Computed values

- (103)-oriented Ba6Bi3O2 surface [I4/mmm, No. 139], terminated by Bi over 2 Ba: r²SCAN+rVV10 outer atoms move out from slab middle (Bi) -0.19 Å
- Ca2Pt2ZnIn3 [Cm]: r2SCAN (remark: metallic, and in good metals electrons carry most of the heat) bulk over shear modulus 2.70, longitudinal sound speed 3.55 km/s, transverse sound speed 1.77 km/s, mean sound speed 1.98 km/s, Debye temperature 212 K, minimum lattice thermal conductivity 0.51 W/(m K)
- NaSSeY [R3m, No. 160], point defect P(Se), 1-in-7 replacement: PBEsol substitution energy 2.93 eV
- crystalline Mo3AlC4 on amorphous HfO2 with 4.5 O/nm² between them: r2SCAN (remark: a learned potential made the glass) work function of the parted electrode 5.219 eV
- F6GaMnTl [P312, No. 149]: r²SCAN+U nearest neighbours (Ga–F) 1.90 Å, nearest neighbours (Mn–F) 2.13 Å, nearest neighbours (Tl–F) 2.80 Å
- Bi2NSr4 [I4/mmm, No. 139]: r²SCAN+rVV10 mean Bader charge (Sr) 1.37 e, mean Bader charge (Bi) -1.83 e, mean Bader charge (N) -1.84 e
- Al3Ca2Ir2 [C2/m, No. 12]: r2SCAN states at the Fermi level per eV per atom of its element (Ca 3d) 0.31, states at the Fermi level per eV per atom of its element (Ir 5d) 0.41, states at the Fermi level per eV per atom of its element (Al 3p) 0.42
- AuTi5Zn6 [Immm, No. 71]: r2SCAN states at the Fermi level 0.39 per eV per atom
- amorphous As0.26Sb0.31Te0.11Se0.32: r²SCAN with HSE06's shift (remark: a learned potential made the glass; this method failed a lab check: Tauc gap, between like materials) computed Tauc gap 0.806 eV
- CdMgO6WZn [R3, No. 146]: r2SCAN volume 11.2 Å³/atom
- CuIn3N2S2 [P-4m2]: MACE-MPA-0 (machine-learned potential) lowest optical phonon at the zone centre (negative if imaginary) 53.23 cm⁻¹
- β-Ga2O3/β-AlGaO3 heterojunction, coherently strained to (001)-oriented β-AlGaO3: a dielectric-dependent hybrid + spin-orbit coupling electron barrier from the first layer into the second 0.994 eV, computed first layer's gap 5.256 eV, computed second layer's gap 6.349 eV
- C2Lu2Re [Pnma, No. 62]: r2SCAN elastic constant (C44) 65.5 GPa, elastic constant (C55) 107 GPa, elastic constant (C66) 79.8 GPa
- C4Nb2Ti3 [C2/m, No. 12]: Meep, on r²SCAN wire-grid extinction ratio at 193 nm 24.2 dB, wire-grid transmittance at 193 nm 31 %
- Ge2Si2Sr3 [C2/m, No. 12]: r2SCAN absorption of a small sphere in water (400 to 700 nm) 14 μm²/μm³, absorption of a small sphere in water (700 to 1350 nm) 6.6 μm²/μm³
- Ag4Pt3 [Imm2, No. 44]: PBEsol volume 15.8 Å³/atom
- Co2In2PtSc5 [P4/mbm, No. 127]: r2SCAN magnetic moment 0.07 μB/atom
- Fm-3m PtIn2(110) on Cmcm CaSO4(100): r²SCAN+rVV10 with HSE06 band edges (remark: this method failed a lab check: a barrier's change between two metals on one substrate) electron barrier 3.72 eV, hole barrier 4.50 eV
- ordered GaAs0.8P0.2 [Imm2, No. 44]: PBEsol formation energy -0.33 eV/atom
- Ga2GeO4 [Ama2, No. 40], at a temperature of 300 K: r2SCAN cubic forces at classical thermal displacements percent of harmonic 17, four phonon percent of heat carrying phonons scattering 29, tunnelling percent of conductivity 6
- CdO4SnZn2 [Imm2, No. 44]: r²SCANh computed band gap 1.78 eV
- CaFeO14P4V [P1, No. 1]: r²SCAN+U magnetisation 0.13 T
- Mn2PbRh [I-4m2, No. 119], double counting: fixed, bands: pbesol, kelvin: 600: PBEsol+DMFT at 600 K with a fixed double counting, paramagnetic paramagnet's gap by DMFT 0.0 eV, paramagnet's largest lasting local moment along one axis by DMFT 3.58 μB, largest instantaneous local moment along one axis by DMFT 3.73 μB
- N4Y3Zr [Cmmm, No. 65]: r2SCAN elastic constant (C11) 378 GPa, elastic constant (C12) 94.5 GPa, elastic constant (C13) 105 GPa, elastic constant (C22) 400 GPa, elastic constant (C23) 91.7 GPa, elastic constant (C33) 377 GPa
- Ba2MnTe3 [Pnma], neutral Mn vacancy, Mn-rich: r²SCAN+rVV10 formation energy 2.51 eV
- Ba2O8Ru3 [C2/m, No. 12]: r2SCAN mean phonon frequency (Ba) 104 cm-1, mean phonon frequency (Ru) 241 cm-1, mean phonon frequency (O) 417 cm-1
- (11-20)-oriented Al9BaFe2 surface [P6/mmm, No. 191]: r2SCAN surface energy 1.33 J/m2
- Ce3Ga [Pm-3m, No. 221]: r2SCAN colour CIELAB (L*) 85, colour CIELAB (a*) -2, colour CIELAB (b*) 4, colour CIELAB (C*) 5
- chalcopyrite AgInTe2: r2SCAN volume 34.1 Å³/atom [experiment: volume 33.02 Å³/atom (diffraction)]
- Fe4VW [P-3m1, No. 164]: r²SCAN + spin-orbit coupling orbital moments (spins along c, V) -0.069 μB, orbital moments (spins along c, W) -0.037 μB, orbital moments (spins along a, V) -0.095 μB
- BiMgRu [P4/nmm, No. 129]: r2SCAN formation energy -0.10 eV/atom
- Cl6PdU [C2/m, No. 12]: r²SCAN+rVV10 electron mass within layers 1.7 m_e, electron density of states mass 7.9 m_e, effective density of conduction states at 300 K 5.6e+20 per cm³, distance to the next conduction band of its spin 0.00 eV, hole mass 7.0 m_e, hole mass within layers 5.1 m_e